Calculated properties

bcc Na (biaxially strained by +1% in the (110) plane) was studied in PBEsol, where its phonon-limited resistivity at 300 K equals 4 μΩ cm. In experiments on unstrained Na (bcc, Im-3m), the resistivity is 4.77 μΩ cm (293 K).
Within r2SCAN, Be2CuNi2Si [P-3m1] is found to have a phonon-limited resistivity at 300 K of 9 μΩ cm.
CsCl-type AuLu was studied in PBEsol (remark: doubtful), where its phonon-limited resistivity at 300 K equals 19 μΩ cm.
gamma-AlTi (external pressure of 10 GPa) was studied in PBEsol, where its phonon-limited resistivity at 300 K equals 17 μΩ cm. Experimentally, AlTi (phase not stated) at ambient pressure has a resistivity of 48.5 μΩ cm (fused sample).
TaW7 [Pm-3] was studied in PBEsol, where its phonon-limited resistivity at 300 K equals 22 μΩ cm.
AlLi2Mg [F-43m] was studied in PBEsol, where its phonon-limited resistivity at 300 K equals 8 μΩ cm.
CMo2N2Nb [P3m1] was studied in PBEsol, where its phonon-limited resistivity at 300 K equals 27 μΩ cm.
Within PBEsol, Li3Al2 [R-3m] (on the lattice of Li3In2) is found to have a phonon-limited resistivity at 300 K of 18 μΩ cm.
epsilon-NTa [P-62m] (+4.5% shear deformation between [11-20] and [1-100]) was studied in PBEsol, where its phonon-limited resistivity at 300 K equals 12 μΩ cm. In the lab, unstrained NTa (ε, P-62m) shows a resistivity of 128 μΩ cm.
CdLi5 [P-62m] was studied in r2SCAN, where its phonon-limited resistivity at 300 K equals 15 μΩ cm.
Within r2SCAN, Al2B6Nb [P6/mmm] is found to have a phonon-limited resistivity at 300 K of 9 μΩ cm.
Within r2SCAN, HPRuSr [P4/nmm] is found to have a phonon-limited resistivity at 300 K of 27 μΩ cm.
ordered MoAs0.5P0.5 [P-6m2] was studied in r2SCAN, where its phonon-limited resistivity at 300 K equals 13 μΩ cm.
Within r2SCAN, CsCl-type RuTi (biaxially strained by +1% in the (001) plane) is found to have a phonon-limited resistivity at 300 K of 6 μΩ cm.
CN2Nb2V [P-6m2] (in the unit cell of TaNb2CN2) was studied in PBEsol, where its phonon-limited resistivity at 300 K equals 22 μΩ cm.
Within r2SCAN, bcc Rb is found to have a phonon-limited resistivity at 300 K of 5 μΩ cm. Experimentally, it has a resistivity of 12.5 μΩ cm (bcc, 293 K).
Within PBEsol, CrB-type CaSi [Cmcm] (biaxially strained by +1.6% in the (001) plane) is found to have a phonon-limited resistivity at 300 K of 34 μΩ cm. Experimentally, unstrained CaSi (Cmcm) has a resistivity of 282 μΩ cm (polycrystal, 273 K).
Within PBEsol, HfNbSi [P3m1] is found to have a phonon-limited resistivity at 300 K of 29 μΩ cm.
Within r2SCAN, Ba2Hg [I4/mmm] is found to have a phonon-limited resistivity at 300 K of 39 μΩ cm.
Li4PdH4 [I4/mmm] was studied in r2SCAN, where its phonon-limited resistivity at 300 K equals 20 μΩ cm.
Within PBEsol, B2 HfRu [Pm-3m] is found to have a phonon-limited resistivity at 300 K of 6 μΩ cm.
Within PBEsol, Ti2GeC MAX phase [P63/mmc] is found to have a phonon-limited resistivity at 300 K of 16 μΩ cm. Measurements on it find a resistivity of 30 μΩ cm (211 MAX phase, 300 K).
CsCl-type AlIr was studied in r2SCAN, where its phonon-limited resistivity at 300 K equals 3 μΩ cm.
bcc V (under biaxial strain of +1% in the (001) plane, other dimensions fixed) was studied in PBEsol, where its phonon-limited resistivity at 300 K equals 26 μΩ cm. As measured, unstrained V (Im-3m) has a resistivity of 19.9 μΩ cm (293 K).